{"compound": "Ba2MnRhO6", "space_group": "Fm-3m", "method": "DFT (r2SCAN)", "magnetic ordering (Curie) temperature [K]": 521, "mean-field transition temperature TMF [K]": 603, "paramagnetic Curie temperature θp [K]": 603, "magnon bandwidth [meV]": 86}
{"compound": "TlCuCoCl4", "space_group": "I-4", "method": "r²SCAN+U+rVV10", "magnetic ordering (Curie) temperature [K]": 4.5, "mean-field transition temperature TMF [K]": 5.9, "paramagnetic Curie temperature θp [K]": 5.9, "magnon bandwidth [meV]": 2.2, "spin-wave stiffness [meV Å²]": 6.3, "exchange stiffness constant [pJ/m]": 0.04}
{"compound": "V6O7F5", "space_group": "P1", "method": "r²SCAN+U", "magnetic ordering (Curie) temperature [K]": 257, "mean-field transition temperature TMF [K]": 399, "paramagnetic Curie temperature θp [K]": 328, "magnon bandwidth [meV]": 305, "spin-wave stiffness [meV Å²]": 156, "exchange stiffness constant [pJ/m]": 3.6}
{"compound": "YCo3C", "space_group": "Pm-3m", "method": "DFT (r2SCAN)", "magnetic ordering (Curie) temperature [K]": 609, "mean-field transition temperature TMF [K]": 740, "paramagnetic Curie temperature θp [K]": 740, "magnon bandwidth [meV]": 443}
{"compound": "Cs2CrBr2Cl2", "space_group": "Cmce", "method": "r²SCAN+U+rVV10", "magnetic ordering (Curie) temperature [K]": 104, "mean-field transition temperature TMF [K]": 246, "paramagnetic Curie temperature θp [K]": 246, "magnon bandwidth [meV]": 64}
{"compound": "Sr2YWO6", "space_group": "P2_1/c", "method": "r²SCAN+U", "magnetic ordering (Curie) temperature [K]": 6.3, "mean-field transition temperature TMF [K]": 13, "paramagnetic Curie temperature θp [K]": 13, "magnon bandwidth [meV]": 22}
{"compound": "YFe2Si2", "space_group": "I4/mmm", "method": "DFT (r2SCAN)", "magnetic ordering (Curie) temperature [K]": 989, "mean-field transition temperature TMF [K]": 1610, "paramagnetic Curie temperature θp [K]": 1610, "magnon bandwidth [meV]": 711}
{"compound": "BaNi2", "space_group": "P21/m", "method": "DFT (r2SCAN)", "magnetic ordering (Curie) temperature [K]": 242, "mean-field transition temperature TMF [K]": 337, "paramagnetic Curie temperature θp [K]": 337, "magnon bandwidth [meV]": 435}
{"compound": "pyrochlore Y2Mn2O7", "measured": "Curie temperature 15 K (pyrochlore, atypical ferromagnet, long-range order uncertain, DC susceptibility), Curie-Weiss temperature 41 K (from the magnetic susceptibility)", "method": "r²SCAN+U", "magnetic ordering (Curie) temperature [K]": 56, "mean-field transition temperature TMF [K]": 89, "paramagnetic Curie temperature θp [K]": 89, "magnon bandwidth [meV]": 21, "spin-wave stiffness [meV Å²]": 30, "exchange stiffness constant [pJ/m]": 0.59}
{"compound": "CuVP2S6", "space_group": "P1", "method": "r²SCAN+rVV10", "magnetic ordering (Curie) temperature [K]": 18, "mean-field transition temperature TMF [K]": 26, "paramagnetic Curie temperature θp [K]": 26, "magnon bandwidth [meV]": 12, "spin-wave stiffness [meV Å²]": 34, "exchange stiffness constant [pJ/m]": 0.14}
{"compound": "Ti6MnRh5", "space_group": "Cmmm", "method": "DFT (r2SCAN)", "magnetic ordering (Curie) temperature [K]": 40, "mean-field transition temperature TMF [K]": 63, "paramagnetic Curie temperature θp [K]": 63, "magnon bandwidth [meV]": 159}
{"compound": "B2 TiCo", "space_group": "Pm-3m", "measured": "Curie-Weiss temperature -440 K", "method": "DFT (r2SCAN)", "magnetic ordering (Curie) temperature [K]": 605, "mean-field transition temperature TMF [K]": 758, "paramagnetic Curie temperature θp [K]": 758, "magnon bandwidth [meV]": 685}